DFT results

## Fr2KYCl6 [Fm-3m]
r2SCAN+rVV10 results
density: 3.81 g/cm³
energy above competing phases: -7 meV/atom

## Nb2CAs [P6_3/mmc, #194], at the lattice parameters of Nb2CSn
GGA-PBEsol results
mean distance to the nearest neighbour: 2.399 Å
mean distance from the As site to its 12 nearest neighbours: 3.062 Å

## ScHfAl3C4 [P6_3mc, #186]
PBEsol, harmonic results
lowest optical phonon at Γ (negative if imaginary) by PBEsol: 58 cm⁻¹
highest phonon at Γ without the LO shift by PBEsol: 794 cm⁻¹
lowest phonon among the waves that double the cell (negative if imaginary) by PBEsol: 38 cm⁻¹
most imaginary phonon (negative, or 0 if there is none) by PBEsol: 0 cm⁻¹
top of the phonon spectrum by PBEsol: 824 cm⁻¹
mean phonon frequency by PBEsol: 415 cm⁻¹

## GeO2 [Ama2]
r2SCAN+rVV10 results
density: 3.66 g/cm³
cohesive energy: 5.01 eV/atom
measured: GeO2 (rutile structure, P42/mnm): density 6.279 g/cm³ (298 K); GeO2 (tetragonal, P42/mnm): cohesive energy 4.9919 eV per atom (0 K)

## NiAs-type TiAs [P63/mmc]
r2SCAN+rVV10 results
volume: 17 Å³ per atom

## W2HI2Br3 [Ama2, #40]
r2SCAN+U+rVV10 results
lowest optical vibration at Γ: 28 cm⁻¹
highest vibration at Γ, without the longitudinal shift: 1482 cm⁻¹

## UPtGe [Imm2, #44]
r²SCAN results
states at Fermi level: 0.46 per eV per atom

## LiFe2OF5 [Cm, #8]
PBE+U results
volume: 13 Å³ per atom

## BaLuAcHfO6 [R3, #146]
r²SCAN results
density: 9.02 g/cm³
energy above competing phases: 17 meV/atom
cohesive energy: 7.02 eV/atom

## BaCd3F8 [Pm-3m, #221]
GGA-PBEsol results
remark: doubtful
hole mass (harmonic mean over directions): 2.637 m_e

## PtCu3 [Pm-3m], -1.2% uniaxial strain along [001]
MEAM (force field) results
lowest optical phonon at the zone centre (negative if imaginary): 106.6 cm⁻¹

## Ti4Ta2Tc3 [I4mm, #107]
r²SCAN results
density: 9.88 g/cm³
energy above competing phases: 51 meV/atom
cohesive energy: 6.31 eV/atom
states at Fermi level: 0.88 per eV per atom

## Li2MgSb [Fm-3m, #225]
r²SCAN results
least plasma energy over polarisations: 6.01 eV
share of sunlight that a flat surface absorbs: 46 %
plasmonic quality −ε1/ε2 at 300 nm: 0.95
reflectance at 300 nm: 65 %
transmittance of daylight through a film 10 nm thick: 42 %
contrast of the reflectance between polarisations at 300 nm: 0 points

## SiGe [P-6m2, #187]
GGA-PBEsol results
elastic constant C33: 188.5 GPa
elastic constant C44: 43.49 GPa
Poisson's ratio (Hill average): 0.220
Vickers hardness (empirical estimate): 8.440 GPa
longitudinal speed of sound in a polycrystal: 6.288 km/s
transverse speed of sound in a polycrystal: 3.768 km/s

## Cr2BrCl5 [Cm, #8], double counting: following, kelvin: 600
PBEsol+DMFT at 600 K results
magnetic ions' share of the states at the poorer edge of the gap by DMFT, taken as 0 if there is no gap or a wide band sets it: 68 %
mean lasting moment of the Cr atoms by DMFT: 3.1 μB

## RbCoMn2O4 [I-4, #82]
r²SCAN results
largest atomic moment: 3.93 μB
magnetisation: 0.64 T
lead of parallel spins over the best other order: -122 meV per magnetic atom

## TiWO2F6 [Amm2, #38]
r2SCAN, of the electrons alone results
birefringence: 0.249
refractive index: 1.822

## YCuS2 [Pnma, #62]
r²SCAN results
electronic permittivity by r2SCAN: 7.18

## NbMoF6 [P4/mmm, #123]
r2SCAN+U results
volume: 18 Å³ per atom

## Na2ThF6 [P321, #150]
HSE results
theoretical band gap: 9.1 eV

## GdYZr3N5 [Cm]
r²SCAN results
remark: the magnetic order is undecided
net magnetic moment: 0.7 μB per atom

## Ti3O [P-31c, #163], neutral O-site vacancy (site 2 of 2), periodic cell with 48 atoms
r²SCAN results
mean outward shift of the defect site's first shell of neighbours: 0.017 Å
largest shift of a host atom: 0.018 Å

## Hf2ZnN [P6_3/mmc, #194]
r2SCAN+rVV10 results
net magnetic moment: 0.0 μB per atom

## Nb2AlB2 [P4/mbm]
r²SCAN results
net magnetic moment: 0.0 μB per atom

## KFe2O4 [C2/m, #12]
r2SCAN+U results
density: 3.70 g/cm³
energy above competing phases: 67 meV/atom

## Li2Pt2B [P4/mbm, #127]
r²SCAN results
volume: 14 Å³ per atom

## NbW3Se8 [P-6m2, #187]
optB88-vdW results
density of states within about 0.4 eV of the Fermi level: 0.236 states/eV per atom

## LiAlSe2 [I-42d]
HSE results
theoretical band gap: 4.0 eV
measured: LiAlSe2 (Pna21): band gap 3.6 eV (powder, optical band gap)

## lucabindiite (KAs4O6Cl), start: r²SCAN
GW (G0W0@r2SCAN) results
theoretical band gap: 5.7 eV

## RuO2 [P42/mnm], +2% biaxial strain in the (001) plane
GGA-PBEsol results
resistivity times mean free path, ρλ (along c): 11.10 10⁻¹⁶ Ω m²
energy relative to the unstrained cell: 10.48 meV/atom
mean in-plane stress, positive in tension: 7.611 GPa

## Ga4AsP3 [P-43m, #215]
LDA results
energy of mixing from GaAs and GaP in the F-43m structure: 6.322 meV/atom

## MgZnSe2 [P3m1, #156]
MS2 results
formation energy: -1.0 eV per atom